Within r²SCAN+U+rVV10, Mn3NiO8 (#166) is found to have a shear modulus of 53.2 GPa, a Young's modulus E of 131 GPa, a Poisson ratio of 0.23, a density of 4.73 g cm⁻³, a hydrostatic bulk modulus of 46.3 GPa and a universal anisotropy index (5G_V/GR + KV/KR − 6) of 12.
Within r2SCAN, Ca2In8Ga (P4/mmm) is found to have a shear modulus of 10.2 GPa, a Young's modulus E of 28.2 GPa, a Poisson ratio of 0.39, a density of 6.24 g cm⁻³, a hydrostatic bulk modulus of 42.7 GPa and a universal anisotropy index (5G_V/GR + KV/KR − 6) of 0.86.
Within r2SCAN, La2WO6 (P212121) is found to have a shear modulus of 47.2 GPa, a Young's modulus E of 125 GPa, a Poisson ratio of 0.32, a density of 6.92 g cm⁻³, a hydrostatic bulk modulus of 119 GPa and a universal anisotropy index (5G_V/GR + KV/KR − 6) of 0.07.
α-F6Li3V was studied in r²SCAN+U, where its shear modulus equals 28.6 GPa, its Young's modulus E equals 74.3 GPa, its Poisson ratio equals 0.30, its density equals 3.07 g cm⁻³, its hydrostatic bulk modulus equals 60.3 GPa and its universal anisotropy index (5G_V/GR + KV/KR − 6) equals 0.19.
Within r²SCAN+rVV10, BiSc4Te3 (#194) is found to have a shear modulus of 39 GPa and a Young's modulus E of 99 GPa.
Within r²SCAN+rVV10, CrSi2-type HfSn2 is found to have a shear modulus of 66 GPa and a Young's modulus E of 163 GPa.
Pd2CuZn9 (P-1) was studied in r2SCAN, where its shear modulus equals 28.8 GPa, its Young's modulus E equals 79.7 GPa, its Poisson ratio equals 0.38, its density equals 8.65 g cm⁻³, its hydrostatic bulk modulus equals 115 GPa and its universal anisotropy index (5G_V/GR + KV/KR − 6) equals 8.6.
Within r²SCAN+U, Ca7Cu7F32KY (#3) is found to have a shear modulus of 34 GPa and a Young's modulus E of 88 GPa.
Li2BaSnTe4 (I-42m) was studied in LDA, where its shear modulus equals 14 GPa and its Young's modulus E equals 37 GPa.
InPdPtSc (#216) was studied in r2SCAN, where its shear modulus equals 41.4 GPa, its Young's modulus E equals 114 GPa, its Poisson ratio equals 0.37, its density equals 11 g cm⁻³, its hydrostatic bulk modulus equals 146 GPa and its universal anisotropy index (5G_V/GR + KV/KR − 6) equals 2.5.
Ga2NiSm (#65) was studied in r2SCAN, where its shear modulus equals 56.8 GPa, its Young's modulus E equals 144 GPa, its Poisson ratio equals 0.26, its density equals 7.87 g cm⁻³, its hydrostatic bulk modulus equals 101 GPa and its universal anisotropy index (5G_V/GR + KV/KR − 6) equals 0.21.
MoO8P2Sr (#2) was studied in r²SCAN+U, where its shear modulus equals 23.0 GPa, its Young's modulus E equals 58.7 GPa, its Poisson ratio equals 0.27, its density equals 3.80 g cm⁻³, its hydrostatic bulk modulus equals 29.4 GPa and its universal anisotropy index (5G_V/GR + KV/KR − 6) equals 4.9.
O3Sc2 (#167) was studied in r2SCAN, where its shear modulus equals 89.2 GPa, its Young's modulus E equals 231 GPa, its Poisson ratio equals 0.30, its density equals 3.92 g cm⁻³, its hydrostatic bulk modulus equals 187 GPa and its universal anisotropy index (5G_V/GR + KV/KR − 6) equals 0.13. When O3Sc2 (Ia-3) is measured, the shear modulus is 90.52 GPa (sonic resonance), the Young's modulus is 229 GPa (powder, sonic resonance), the Poisson's ratio is 0.288 (polycrystal, 99.8% dense, ultrasonic pulse-echo) and the bulk modulus is 154 GPa. When O3Sc2 (body-centred cubic, Ia-3) is measured, the density is 3.864 g/cm³.
Within r²SCAN+rVV10, C12H13F3N2O5 (#1) is found to have a shear modulus of 6.6 GPa, a Young's modulus E of 17.6 GPa, a Poisson ratio of 0.33, a density of 1.70 g cm⁻³, a hydrostatic bulk modulus of 15.4 GPa and a universal anisotropy index (5G_V/GR + KV/KR − 6) of 11.
Within r2SCAN, Zr2V3Pt (P63/mmc) is found to have a shear modulus of 70.0 GPa, a Young's modulus E of 183 GPa, a Poisson ratio of 0.31, a density of 8.81 g cm⁻³, a hydrostatic bulk modulus of 155 GPa and a universal anisotropy index (5G_V/GR + KV/KR − 6) of 0.13.
Co2CrRh (#119) was studied in r2SCAN, where its shear modulus equals 105 GPa, its Young's modulus E equals 261 GPa, its Poisson ratio equals 0.25, its density equals 9.25 g cm⁻³, its hydrostatic bulk modulus equals 175 GPa and its universal anisotropy index (5G_V/GR + KV/KR − 6) equals 0.95.
Within r2SCAN, FNa5O16Si4Sm4 (#82) is found to have a shear modulus of 48.1 GPa, a Young's modulus E of 126 GPa, a Poisson ratio of 0.31, a density of 4.85 g cm⁻³, a hydrostatic bulk modulus of 109 GPa and a universal anisotropy index (5G_V/GR + KV/KR − 6) of 0.10.
Within r2SCAN, Nb5Zr (#65) is found to have a shear modulus of 24.9 GPa, a Young's modulus E of 70.9 GPa, a Poisson ratio of 0.42, a density of 8.21 g cm⁻³, a hydrostatic bulk modulus of 153 GPa and a universal anisotropy index (5G_V/GR + KV/KR − 6) of 3.1.
Within r²SCAN+rVV10, Sc5SnTe5 (#12) is found to have a shear modulus of 37.3 GPa, a Young's modulus E of 91.8 GPa, a Poisson ratio of 0.23, a density of 5.46 g cm⁻³, a hydrostatic bulk modulus of 56.9 GPa and a universal anisotropy index (5G_V/GR + KV/KR − 6) of 0.73.
Within r2SCAN, Ga2Mg3Pd2 (#166) is found to have a shear modulus of 42.4 GPa, a Young's modulus E of 110 GPa, a Poisson ratio of 0.29, a density of 5.92 g cm⁻³, a hydrostatic bulk modulus of 84.0 GPa and a universal anisotropy index (5G_V/GR + KV/KR − 6) of 0.50.
LaMg2Pt2 (#139) was studied in r2SCAN, where its shear modulus equals 23.3 GPa, its Young's modulus E equals 64.4 GPa, its Poisson ratio equals 0.38, its density equals 9.09 g cm⁻³, its hydrostatic bulk modulus equals 90.9 GPa and its universal anisotropy index (5G_V/GR + KV/KR − 6) equals 0.48.
BaGe3O9Ti (#188) was studied in r2SCAN, where its shear modulus equals 47.3 GPa, its Young's modulus E equals 123 GPa, its Poisson ratio equals 0.30, its density equals 4.42 g cm⁻³, its hydrostatic bulk modulus equals 104 GPa and its universal anisotropy index (5G_V/GR + KV/KR − 6) equals 0.07.
Within r2SCAN, AgH3C5O3S (#2) is found to have a shear modulus of 8.8 GPa, a Young's modulus E of 23.2 GPa, a Poisson ratio of 0.31, a density of 2.90 g cm⁻³, a hydrostatic bulk modulus of 15.2 GPa and a universal anisotropy index (5G_V/GR + KV/KR − 6) of 3.9.
MgPt2SrZn (#119) was studied in r2SCAN, where its shear modulus equals 30.1 GPa, its Young's modulus E equals 81.0 GPa, its Poisson ratio equals 0.35, its density equals 9.20 g cm⁻³, its hydrostatic bulk modulus equals 85.7 GPa and its universal anisotropy index (5G_V/GR + KV/KR − 6) equals 0.19.
orthorhombic O4Pr2SiTe was studied in r2SCAN, where its shear modulus equals 54.4 GPa, its Young's modulus E equals 141 GPa, its Poisson ratio equals 0.29, its density equals 6.34 g cm⁻³, its hydrostatic bulk modulus equals 113 GPa and its universal anisotropy index (5G_V/GR + KV/KR − 6) equals 0.09. Experimentally, O4Pr2SiTe (α, orthorhombic) has a density of 6.449 g/cm³ (single crystal, calculated from X-ray cell).
Within r2SCAN, Cu6Ge2Y (#123) is found to have a shear modulus of 49.4 GPa, a Young's modulus E of 131 GPa, a Poisson ratio of 0.32, a density of 7.86 g cm⁻³, a hydrostatic bulk modulus of 123 GPa and a universal anisotropy index (5G_V/GR + KV/KR − 6) of 1.1.
Within r2SCAN, Al3GePt4Y2 (#115) is found to have a shear modulus of 47.6 GPa, a Young's modulus E of 129 GPa, a Poisson ratio of 0.35, a density of 10.2 g cm⁻³, a hydrostatic bulk modulus of 144 GPa and a universal anisotropy index (5G_V/GR + KV/KR − 6) of 0.36.
Within r2SCAN, Ag2BaY (#123) is found to have a shear modulus of 17.1 GPa, a Young's modulus E of 45.1 GPa, a Poisson ratio of 0.32, a density of 6.48 g cm⁻³, a hydrostatic bulk modulus of 41.7 GPa and a universal anisotropy index (5G_V/GR + KV/KR − 6) of 0.31.
Within r2SCAN, NbPS (Immm) is found to have a shear modulus of 84 GPa and a Young's modulus E of 212 GPa.
Within r2SCAN, Ba2ClO3Sc (#129) is found to have a shear modulus of 39.4 GPa, a Young's modulus E of 100 GPa, a Poisson ratio of 0.27, a density of 5.10 g cm⁻³, a hydrostatic bulk modulus of 69.2 GPa and a universal anisotropy index (5G_V/GR + KV/KR − 6) of 0.66.
K3NaP2O6F2 (P-3m1) was studied in r2SCAN, where its shear modulus equals 18 GPa and its Young's modulus E equals 46 GPa.
Fe2O18Se6Sr3 (#167) was studied in r²SCAN+U, where its shear modulus equals 27.7 GPa, its Young's modulus E equals 70.9 GPa, its Poisson ratio equals 0.28, its density equals 4.26 g cm⁻³, its hydrostatic bulk modulus equals 50.4 GPa and its universal anisotropy index (5G_V/GR + KV/KR − 6) equals 0.94.